First-principles data

| crystal | symmetry | system | functional | remark | result | measured |
|---|---|---|---|---|---|---|
| indium aluminum nitride (InAl<sub>2</sub>N<sub>3</sub>) | P3m1, #156 | - | PBE | - | volume 12.4 Å^3/atom | - |
| potassium Kurrol's salt (KPO3) | P21/c | - | r²SCAN | - | volume 16.2 Å^3/atom | KPO3 (Pnma): volume = 17.11 Å³/atom (diffraction) |
| BC<sub>6</sub> | R-3, #148 | - | r²SCAN | - | crystal density 3.29 g cm⁻³; ΔE vs. competing phases 267 meV atom⁻¹; atomization energy per atom 7.17 eV atom⁻¹ | - |
| beryllium zinc phosphide (Be<sub>2</sub>Zn<sub>2</sub>P<sub>3</sub>) | I-4m2, #119 | - | r²SCAN | - | E<sub>f</sub> -0.23 eV atom⁻¹ | - |
| hafnium gold silicide (HfAuSi) | Pnma, #62 | - | PBEsol | - | net magnetic moment μ 0.00 μB per atom | - |
| yttrium nickel carbide (YNiC) | P4/mmm, #123 | - | r²SCAN | - | net magnetic moment μ 0.00 μB per atom | - |
| ordered AlSe<sub>0.5</sub>S<sub>0.5</sub> | P6<sub>3</sub>mc, #186 | 2D form, 1L | MACE-MPA-0+D3(BJ) (machine-learned potential) | - | cleavage energy 0.18 J m-2 | - |
| YTiO<sub>3</sub>F | C2/m, #12 | - | r²SCAN | - | static relative permittivity 14.6 | - |
| bismuth indium selenide (BiInSe<sub>3</sub>) | R3m, #160 | - | HSE06 with spin-orbit coupling | - | proportion of conduction band edge spin polarization along one axis, HSE06 hybrid functional 50 %; HSE06 spin splitting at the conduction band minimum 175 meV; HSE06+SOC band gap 0.49 eV; single-axis spin fraction at the valence band edge in HSE06 50 %; HSE06 spin splitting at the valence band maximum 169 meV; HSE06 conduction-band-edge Rashba constant 1.95 eV Å | BiInSe3 (alloy, R-3m): band gap = 0.85 eV (film, optical) |
| sodium copper phosphide (Na<sub>2</sub>CuP) | Cmcm, #63 | - | r²SCAN | - | calculated bandgap 0.82 eV | - |
| lithium manganese oxide (Li<sub>2</sub>MnO<sub>3</sub>) | Immm, #71 | - | r²SCAN | - | net magnetic moment μ 0.00 μB per atom | - |
| SrPd2Al2 | I4/mmm | - | r²SCAN | - | net magnetic moment μ 0.00 μB per atom | - |
| Sr<sub>2</sub>IrPb<sub>6</sub> intermetallic | Fm-3m, #225 | - | r²SCAN | - | volume 30.5 Å^3/atom | - |
| lithium tetrachlorozincate (Li<sub>2</sub>ZnCl<sub>4</sub>) | Pmn2<sub>1</sub>, #31 | - | r2SCAN+rVV10 | - | largest squared coupling factor of the longitudinal thickness mode 7.1 %; piezoelectric charge coefficient d<sub>33</sub> along the direction of its maximum 14.9 pC/N; highest longitudinal piezoelectric stress constant 0.31 C m⁻²; maximum effective transverse piezoelectric coefficient e<sub>31</sub>,f 0.26 C m⁻²; maximum longitudinal piezoelectric voltage coefficient 309.9 mV m/N; maximum energy harvesting figure of merit e<sub>31</sub>,f²/ε 1.5 GPa | - |
| potassium lithium telluride (KLiTe) | P4/nmm, #129 | - | PBE0@PBE | - | calculated E<sub>g</sub> (direct) 4.033 eV | - |
| layered lithium cobalt oxide | - | -1.2% (0001) biaxial strain | PBEsol | - | ΔE vs. the undeformed cell 3.354 meV atom⁻¹; mean in-plane stress σ<sub>∥</sub> (positive = tensile) -5.345 GPa | - |
| BaPtBi | P-6m2 | pH: 7 | a Pourbaix diagram (r2SCAN+rVV10, with tabulated energies of ions and oxides) | - | energy above the Pourbaix hull at pH = 7 and E = 1.23 V 3.09 eV atom⁻¹; atomic fraction lost to dissolution or gas evolution at pH 7 and 1.23 V (excluding O and H) 33 %; volume of O-bearing solid corrosion products normalized to the volume of material consumed (pH 7, 1.23 V) 0.7 | - |
| tetragonal zircon BiVO4 | I41/amd | - | r²SCAN | - | crystal density 6.26 g cm⁻³; ΔE vs. competing phases -61 meV atom⁻¹; atomization energy per atom 5.17 eV atom⁻¹ | density = 6.25 g/cm³ (dreyerite, X-ray) |
| potassium strontium chloride (KSrCl<sub>3</sub>) | R-3, #148 | - | r2SCAN+rVV10 | - | net magnetic moment μ 0.00 μB per atom | - |
| bronze-phase titanium dioxide | - | (110) facet, film thickness 7.1 Å | PBE | - | calculated E<sub>g</sub> (direct) 2.955 eV | bulk TiO2 (anatase, I41/amd): smallest direct gap = 3.98 eV (experiment quoted from earlier work) |
| ScBiSe<sub>2</sub>Te | - | 2D form, double layer, interlayer rotation 180°, Te at the Bi top site | LDA | - | binding energy per unit area between the two layers 0.290 J m-2 | - |
| zinc indium gallium sulfide (ZnInGaS<sub>4</sub>) | P3m1, #156 | - | HSEsol | - | calculated bandgap 0.75 eV | - |
| aluminum nitride (AlN) | F-43m, #216 | - | PBEsol | without LO-TO splitting | top zone-centre optical mode 657 cm^-1 | AlN (F-43m): highest zone-centre phonon = 646 cm⁻¹ (film, infrared spectroscopic ellipsometry) |
| NbMoSiC | P-6m2, #187 | - | PBEsol | without LO-TO splitting | top zone-centre optical mode 616 cm^-1 | - |
| cobalt nickel titanium oxide (CoNiTi<sub>2</sub>O<sub>6</sub>) | R3, #146 | point defect Al<sub>Co</sub>, 1/4 substitution | PBE | - | substitution energy -4.67 eV | - |
| sodium indium sulfide (Na<sub>5</sub>InS<sub>4</sub>) | P2<sub>1</sub>, #4 | - | HSE06 | - | calculated smallest valence-to-conduction band separation at the same k-point 3.01 eV | - |
| Ti2CS | P63/mmc | - | PBE | - | net magnetic moment μ 0.00 μB per atom | - |
| K<sub>2</sub>MgSiS<sub>4</sub> | I-4, #82 | - | HSEsol | - | E<sub>f</sub> -1.29 eV atom⁻¹ | - |
| copper palladium oxide (CuPdO<sub>2</sub>) | Pmmm, #47 | - | r²SCAN | - | largest atom-resolved magnetic moment 0.51 μ_B; saturation magnetization 0.00 T; magnitude of the spin polarization at the Fermi level 0.0 %; magnetic energy difference ΔE = E<sub>other</sub> − E<sub>FM</sub> (lowest-energy other order) -31.6 meV per magnetic atom | - |
| In3GaP4 | P-4m2 | - | LDA | - | volume 23.3 Å^3/atom | - |
| barium zinc bromide (BaZnBr<sub>4</sub>) | I4<sub>1</sub>/a, #88 | - | HSE06 | - | calculated bandgap 4.90 eV | - |
| YbZnPb intermetallic | P6<sub>3</sub>mc, #186 | - | r²SCAN | - | volume 24.1 Å^3/atom | - |